Calculated properties

[GW (G0W0@PBEsol)] beta-InSe (space group P63/mmc, no. 194): calculated energy band gap = 0.96 eV [measured: band gap 1.34 eV (as the energy of the lowest free exciton, at 17 K, by optical absorption, on a single crystal)]
[r2SCAN+rVV10] BePt2I (space group P4/nmm, no. 129): calculated energy band gap = 0.00 eV
[hybrid DFT (HSE06)] HfVF8 (space group C2/c): calculated energy band gap = 4.00 eV
[DFT (PBE)] cubic CdS (space group F-43m, no. 216): calculated energy band gap = 1.16 eV [measured: band gap 2.42 eV (sphalerite, 298 K)]